Crystal  Symmetry  Case  Functional  Remark  Result  experiment
trigonal Rb$_6$OTe$_2$  P$\bar{3}$1m  -  r2SCAN+rVV10  -  density 3.39 g/cm³; energy above competing phases 208 meV/atom; cohesive energy 2.43 eV/atom  -
trigonal PtB$_8$O$_6$  P$\bar{3}$  -  r²SCAN  -  density 3.57 g/cm³; cohesive energy 6.18 eV/atom; states at Fermi level 0.099 per eV per atom  -
rhombohedral Al$_2$S$_3$  R$\bar{3}$c  under biaxial strain of +1% in the (0001) plane  SevenNet-l3i5 (machine-learned potential)  -  energy relative to the unstrained cell 2.158 meV/atom; mean in-plane stress, positive in tension 1.943 GPa  -
orthorhombic NaNbO$_3$  Pmc2$_1$  -  HSE  -  computed band gap 3.83 eV  optical gap 3.52 eV (at an unstated temperature, from a diffuse-reflectance Tauc plot, on a powder)
NaLi4CuN2  Immm  -  r²SCAN  -  energy above competing phases 34 meV/atom  -
trigonal PdV$_2$Br$_6$  P$\bar{3}$1m  -  r2SCAN+U+rVV10  -  density 4.97 g/cm³; energy above competing phases 14 meV/atom  -
LiHF2  R-3m  -  BSE on r2SCAN  -  linear dichroism of the Li K edge 8.45 Mb; depth of the Li K edge's first peak under the conduction band by the Bethe-Salpeter equation 1.1 eV  -
CsSb  P212121  -  r2SCAN+rVV10  -  net moment 0.00 μB per atom  -
perovskite SrFeO$_3$  -  -  r2SCAN+U, harmonic  -  lowest optical phonon at Γ (negative if imaginary) by r2SCAN+U 164 cm⁻¹; highest phonon at Γ without the LO shift by r2SCAN+U 542 cm⁻¹; lowest phonon among the waves that double the cell (negative if imaginary) by r2SCAN+U 78 cm⁻¹; most imaginary phonon (negative, or 0 if there is none) by r2SCAN+U 0 cm⁻¹; top of the phonon spectrum by r2SCAN+U 565 cm⁻¹; mean phonon frequency by r2SCAN+U 286 cm⁻¹  highest zone-centre phonon 559 cm⁻¹ (cubic perovskite, 300 K, far-infrared ellipsometry)
monoclinic CuGe$_2$P$_3$  Cc  -  HSE  -  computed least direct gap 1.09 eV  CuGe2P3 (E1, F-43m): optical gap 0.9 eV (powder, 300 K, diffuse reflection)
orthorhombic InSnO$_3$F  Amm2  -  an independent-particle absorption spectrum (r2SCAN+rVV10, shifted to HSE06's gap)  -  birefringence at 589 nm 0.107; refractive index at 589 nm 1.90; computed height of the onset of absorption above the band gap 0.59 eV  -
orthorhombic ErCoGa$_2$  Cmcm  -  r²SCAN  4f moments left out  net moment 0.00 μB per atom  -
monoclinic NaB$_2$F$_7$  C2  -  r²SCAN  -  volume 13.7 Å³ per atom  -
Gd2Hf3O9  P1  -  GGA-PBE  -  density 9.22 g/cm³; energy above competing phases 45 meV/atom; cohesive energy 7.34 eV/atom  -
tetragonal PrNi$_2$Si$_2$ (103) surface  I4/mmm  nonmagnetic calculation  r²SCAN  -  work function 3.83 eV  -
CoAl2O4  Fd-3m  -  GGA-PBEsol  -  largest spin moment on one atom 2.351 μB  ordered moment 1.9 μB (spinel, for Co, 3 K, neutron powder diffraction)
Bi2Sb2S3Te3  R3m  -  DFT-LDA  -  lowest optical phonon at the zone centre (negative if imaginary) 21.33 cm⁻¹  -
monoclinic YIr$_2$P$_2$  C2  -  r²SCAN  -  density 10.05 g/cm³; cohesive energy 6.08 eV/atom; states at Fermi level 0.324 per eV per atom  -
tetragonal NaSn  P4/mmm  fixed NaBi cell  WC  doubtful: the k-mesh, or the interpolation on it, may be too coarse  density of states within about 0.2 eV of the Fermi level 0.500 states/eV per atom  -
Ta2CSi  Pmm2  -  GGA-PBEsol  without LO-TO splitting  top optical phonon 609 cm⁻¹  -
cubic K$_2$GeBr$_6$  Fm$\bar{3}$m  -  r²SCAN  -  computed Kane energy of the transition across the least direct gap 0.00 eV  -
orthorhombic Ti$_2$VMoSi$_8$  C222  [100], [001] shear strain component = +4.5%  PET-MAD-S 1.6 (machine-learned potential)  -  energy relative to the unstrained cell 11.23 meV/atom; shear stress 6.257 GPa  -
triclinic KLi$_2$MnF$_6$  P$\bar{1}$  -  r2SCAN+U  the magnetic order is undecided  largest atomic moment 4.25 μB; magnetisation 0.36 T; lead of parallel spins over the best other order 0.0 meV per magnetic atom  -
wurtzite AlP  -  +2% axial strain in the [1$\bar{1}$00] direction  PET-OMAD-S (machine-learned potential)  -  lowest optical phonon at the zone centre (negative if imaginary) 96.34 cm⁻¹  -